First-principles data

compound; symmetry; system; functional; remark; result; measured
Ag₂Ti; P4/nmm, No. 129; -; PBEsol+DMFT; -; coefficient of the T-linear term in the electronic heat capacity 4.833 mJ/(mol K²); -
Pd2RhAl3; P-3m1; -; PBEsol; -; "average linear thermal expansion coefficient at 300 K 11.98 10⁻⁶/K; Grüneisen constant γ at 300 K 2.363; Cp (300 K) 142.86 J/(mol K); entropy at 298.15 K 188.40 J/(mol K)"; -
Ba3Pt4Zn7; C2/m; -; r²SCAN; -; "energy above the hull (EAH) 49 meV/atom; E_coh 3.38 eV/atom; electronic density of states at the Fermi level N(E_F) 0.40 per eV per atom; bare Sommerfeld coefficient 13.2 mJ/(mol K²); mass density 8.87 g/cm3; formation energy E_f calculated with spin–orbit coupling (SOC) -0.561 eV/atom"; -
IrNi₁₅Zn₄; P4/mmm, No. 123; -; r²SCAN; -; "energy above the hull (EAH) 15 meV/atom; E_coh 4.23 eV/atom; electronic density of states at the Fermi level N(E_F) 0.70 per eV per atom; bare Sommerfeld coefficient 32.8 mJ/(mol K²); mass density 9.96 g/cm3; formation energy E_f calculated with spin–orbit coupling (SOC) -0.090 eV/atom"; -
Mn₄Ti₅; P3̄m1, No. 164; -; r²SCAN; -; "energy above the hull (EAH) 10 meV/atom; E_coh 4.14 eV/atom; electronic density of states at the Fermi level N(E_F) 0.83 per eV per atom; bare Sommerfeld coefficient 17.55 mJ/(mol K²); mass density 5.73 g/cm3"; -
RbAgCmTe₃; Cmcm, No. 63; -; r2SCAN+rVV10; -; "energy above the hull (EAH) 58 meV/atom; E_coh 3.63 eV/atom; electronic density of states at the Fermi level N(E_F) 0.55 per eV per atom; bare Sommerfeld coefficient 1.55 ×10⁻⁴ k_B/K per atom; mass density 6.74 g/cm3; M_tot 0.00 μB per formula unit"; -
Mg₉Sr₃Zn₂; Immm, No. 71; -; r²SCAN; -; "energy above the hull (EAH) 83 meV/atom; E_coh 1.73 eV/atom; electronic density of states at the Fermi level N(E_F) 0.55 per eV per atom; bare Sommerfeld coefficient 18.2 mJ/(mol K²); mass density 2.63 g/cm3"; -
O₄YbZn₃; Cmmm, No. 65; -; r²SCAN; -; "energy above the hull (EAH) 220 meV/atom; E_coh 4.11 eV/atom; electronic density of states at the Fermi level N(E_F) 0.50 per eV per atom; bare Sommerfeld coefficient 9.44 mJ/(mol K²); mass density 8.18 g/cm3; formation energy E_f calculated with spin–orbit coupling (SOC) -1.890 eV/atom"; -
Zr3ON; R-3; -; r²SCAN; -; "C_v(50 K) 14.0 J/(mol K); C_v(100 K) 47.5 J/(mol K); C_v(200 K) 87.5 J/(mol K); C_v(298 K) 104.5 J/(mol K); C_v(600 K) 119.0 J/(mol K); C_v(1000 K) 122.5 J/(mol K)"; -
M-type GdO₄Ta; -; -; r²SCAN; -; "mean atomic volume V_at (T = 300 K) 12.77 A^3/atom; ρ(300 K) 8.72 g/cm3; bulk modulus K_0 in the static approximation 156 GPa; bulk modulus at 0 K 152 GPa; bulk modulus at 300 K 148 GPa; isobaric heat capacity at 300 K 116.4 J/(mol K)"; GdO4Ta (P2/c): volume 12.61 Å³/atom (diffraction)
Fe₂Nb₅Se₂₀V; Pm, No. 6; -; r2SCAN+rVV10; -; "energy above the hull (EAH) 14 meV/atom; E_coh 4.39 eV/atom; electronic density of states at the Fermi level N(E_F) 0.31 per eV per atom; bare Sommerfeld coefficient 20.2 mJ/(mol K²); mass density 6.00 g/cm3"; -
NbPd₈Zr₃; C2/m, No. 12; -; PBEsol+DMFT; -; coefficient of the T-linear term in the electronic heat capacity 15.70 mJ/(mol K²); -
BaNi₂P₂; I4/mmm, No. 139; -; PBEsol+DMFT; -; coefficient of the T-linear term in the electronic heat capacity 8.980 mJ/(mol K²); -
Ca4H7F; P-43m; -; r²SCAN; -; "average linear thermal expansion coefficient at 300 K 13.46 10⁻⁶/K; Grüneisen constant γ at 300 K 1.192; Cp (300 K) 166.3 J/(mol K); entropy at 298.15 K 156.6 J/(mol K)"; -
IrSiTi; Pnma, No. 62; -; r²SCAN; -; "energy above the hull (EAH) 0.0 meV/atom; E_coh 6.56 eV/atom; electronic density of states at the Fermi level N(E_F) 0.75 per eV per atom; bare Sommerfeld coefficient 5.31 mJ/(mol K²); mass density 10.27 g/cm3; formation energy E_f calculated with spin–orbit coupling (SOC) -1.062 eV/atom"; -
CH₃LiO₃; Pna2₁, No. 33; -; r2SCAN+rVV10; -; "C_v(50 K) 21.6 J/(mol K); C_v(100 K) 47.2 J/(mol K); C_v(200 K) 78.4 J/(mol K); C_v(298 K) 99.2 J/(mol K); C_v(600 K) 138.4 J/(mol K); C_v(1000 K) 163.2 J/(mol K)"; -
AgCuF₄; P2₁/c, No. 14; -; r²SCAN; -; "C_v(50 K) 33.0 J/(mol K); C_v(100 K) 73.2 J/(mol K); C_v(200 K) 115.2 J/(mol K); C_v(298 K) 131.4 J/(mol K); C_v(600 K) 144.6 J/(mol K); C_v(1000 K) 147.6 J/(mol K)"; -
AgInTi; -; thin (112̄0)-oriented layer, thickness ~9 Å, Au replacing the outermost Ag atoms; PBEsol+DMFT; -; coefficient of the T-linear term in the electronic heat capacity 9.318 mJ/(mol K²); -
CaMg30VO32; P4/mmm; -; r2SCAN+U; -; "C_v(50 K) 32 J/(mol K); C_v(100 K) 269 J/(mol K); C_v(200 K) 870 J/(mol K); C_v(298 K) 1184 J/(mol K); C_v(600 K) 1472 J/(mol K); C_v(1000 K) 1549 J/(mol K)"; -
Ga₂Mg₃Se₆; R3, No. 146; -; r2SCAN+rVV10; -; "vibrational entropy at 50 K 54 J/(mol K); vibrational entropy at 100 K 140 J/(mol K); vibrational entropy at 200 K 280 J/(mol K); vibrational entropy at 298 K 378 J/(mol K); vibrational entropy at 600 K 562 J/(mol K); vibrational entropy at 1000 K 701 J/(mol K)"; -
AgPd₁₄Se; Amm2, No. 38; -; r²SCAN; -; "energy above the hull (EAH) 64 meV/atom; E_coh 3.93 eV/atom; electronic density of states at the Fermi level N(E_F) 1.17 per eV per atom; bare Sommerfeld coefficient 44.0 mJ/(mol K²); mass density 11.35 g/cm3"; -
1T-S₂V; P3̄m1, No. 164; -1.5% (101̄0) biaxial strain; PBEsol+DMFT; -; coefficient of the T-linear term in the electronic heat capacity 7.095 mJ/(mol K²); -
PdPtYZr; F4̄3m, No. 216; -; PBEsol+DMFT; -; coefficient of the T-linear term in the electronic heat capacity 6.944 mJ/(mol K²); -
Co₃Ni₃V; P6₃/m, No. 176; -; PBEsol+DMFT; -; coefficient of the T-linear term in the electronic heat capacity 100.38 mJ/(mol K²); -
AuGaMn; Immm, No. 71; -; r²SCAN; -; "energy above the hull (EAH) 40 meV/atom; E_coh 3.41 eV/atom; electronic density of states at the Fermi level N(E_F) 0.25 per eV per atom; bare Sommerfeld coefficient 1.74 mJ/(mol K²); mass density 10.94 g/cm3; formation energy E_f calculated with spin–orbit coupling (SOC) -0.263 eV/atom"; -
AgCa₂O₆Ru; R3, No. 146; -; r²SCAN; -; "vibrational entropy at 50 K 15 J/(mol K); vibrational entropy at 100 K 54 J/(mol K); vibrational entropy at 200 K 142 J/(mol K); vibrational entropy at 298 K 216 J/(mol K); vibrational entropy at 600 K 371 J/(mol K); vibrational entropy at 1000 K 494 J/(mol K)"; -
Y5Pd4Zn; P4/mmm; -; r²SCAN; -; "energy above the hull (EAH) 28 meV/atom; E_coh 4.63 eV/atom; electronic density of states at the Fermi level N(E_F) 0.61 per eV per atom; bare Sommerfeld coefficient 14.4 mJ/(mol K²); mass density 7.18 g/cm3"; -
AgCu₂Ni₃Sn₂; Pm, No. 6; -; PBEsol+DMFT; -; coefficient of the T-linear term in the electronic heat capacity 11.392 mJ/(mol K²); -
amorphous As50S50; -; -; r2SCAN+rVV10; a learned potential made the glass; "S_vib(300 K) 4.19 k_B per atom; energy of zero-point motion 35.9 meV/atom"; -
Ag2BeGeSe4; I-4; -; r²SCAN; -; "C_v(50 K) 76.0 J/(mol K); C_v(100 K) 128.8 J/(mol K); C_v(200 K) 169.6 J/(mol K); C_v(298 K) 184.0 J/(mol K); C_v(600 K) 195.2 J/(mol K); C_v(1000 K) 197.6 J/(mol K)"; -
Ni2Pd3; I4/mmm; -; r2SCAN+DMFT at 600 K with a fixed double counting; -; "DMFT magnetic-ion character of the band-edge states (lesser of the two edge values, 0 if there is no gap or a broad band defines it) 0.00 %; electronic heat capacity coefficient by DMFT 59.0 mJ/(mol K²)"; -
AlAu₄La₂Zn₃; P4̄m2, No. 115; -; r²SCAN; -; "energy above the hull (EAH) 14 meV/atom; E_coh 3.62 eV/atom; electronic density of states at the Fermi level N(E_F) 0.65 per eV per atom; bare Sommerfeld coefficient 15.2 mJ/(mol K²); mass density 10.33 g/cm3; formation energy E_f calculated with spin–orbit coupling (SOC) -0.684 eV/atom"; -